First-principles data

Task: estimate the DFT (PBEsol) result for Mg$_4$HgSeTe$_4$ [I-4, No. 82].
Answer: m$_e$* 0.15 m0

Task: estimate the r2SCAN meta-GGA result for CuAuGa [I4mm].
Answer: volume per atom 14.9 A^3/atom

Task: estimate the r2SCAN+SOC result for Sn$_2$As$_2$Te$_5$ [P-3m1, No. 164] (remark: The undoped crystal's own electrons and holes change the coefficient by 10 μV/K or more up to 10¹⁹ per cm³ at 300 K, up to 10²⁰ at 600 K and up to 10²⁰ at 900 K, and the second set's often at heavier doping and lower temperature too. Those values hang on the gap, and on giving electrons and holes the same relaxation time. r2SCAN usually makes a gap too narrow).
Answer: Seebeck coefficient S$_a$ of the undoped material at 300 K 119 uV/K, Seebeck coefficient S$_a$ of the undoped material at 600 K 71 uV/K, undoped c-axis Seebeck coefficient at 300 K 211 uV/K and undoped c-axis Seebeck coefficient at 600 K 164 uV/K

Task: estimate the r2SCAN meta-GGA result for the indium hafnium oxide In$_2$HfO$_5$ [Pnma, No. 62] (T = 300 K).
Answer: κ$_L$ along a 2.9 W/m·K, b-axis lattice thermal conductivity 2.8 W/m·K and κ$_{lat}$ (c axis) 2.1 W/m·K

Task: estimate the DFT (PBEsol) result for sillimanite (Al$_2$SiO$_5$) [Pnma, No. 62].
Answer: volume per atom 10.5 A^3/atom
In the lab, Al2SiO5 (Pnma) shows a volume of 10.35 Å³/atom (diffraction).

Task: estimate the HSE06 hybrid DFT result for NaTlWCl6 [P-31c].
Answer: theoretical band-gap energy 1.38 eV

Task: estimate the r2SCAN meta-GGA result for the Pd-Cu-Au compound Pd$_2$CuAu$_6$ [C2/m, No. 12].
Answer: EFG tensor eigenvalue V$_{zz}$ for Pd 0.98 ×10²¹ V/m², asymmetry parameter of the electric field gradient at Pd 0.18, magnitude of the Pd quadrupole coupling constant 15.7 MHz, highest Pd NQR frequency 4.68 MHz, EFG tensor eigenvalue V$_{zz}$ for Cu -0.50 ×10²¹ V/m² and asymmetry parameter of the electric field gradient at Cu 0.19

Q: What does r2SCAN meta-GGA give for the (010) surface plane of niobium palladium sulfide Nb$_2$Pd$_3$S$_8$ [Pbam, No. 55] (S-terminated, with Pd and S beneath)?
A: The isotropic part of the surface stress tensor (positive for tension) is 0.1 N/m.

Q: What does r2SCAN meta-GGA give for the aluminum niobium oxide AlNbO$_4$ [F-43m, No. 216] (pressurized to 2 GPa)?
A: The volume per atom is 23.1 A^3/atom.

Q: What does r2SCAN+rVV10 give for the Ra-Pt compound Ra$_2$Pt [P-3m1, No. 164]?
A: The interlayer sliding barrier is 0.77 meV/Å^2 and the interlayer slip barrier (harder-to-shear interface if there are two) is 0.77 meV/Å^2.

Task: estimate the r2SCAN+rVV10 result for P63/mmc LiO(11-20) on F-43m ZnS(110).
Answer: interface separation energy 0.781 J m⁻², minimum interfacial distance 2.10 Å and interface dipole barrier -1.31 eV

Q: What does r2SCAN meta-GGA give for Li4Ga3Si3O12Br [P-43n] (at 300 K)?
A: The κ$_{ph}$ is 7.1 W/m·K, the monoisotopic lattice thermal conductivity is 7.1 W/m·K, the lattice contribution to the thermal conductivity with 100 nm grains is 3.5 W/m·K, the phonon thermal diffusivity D$_{ph}$ is 3.4 mm²/s, the volumetric heat capacity at constant volume is 2.09 MJ/(m³ K) and the heat-capacity-weighted anharmonic linewidth-to-frequency ratio in percent is 1.6.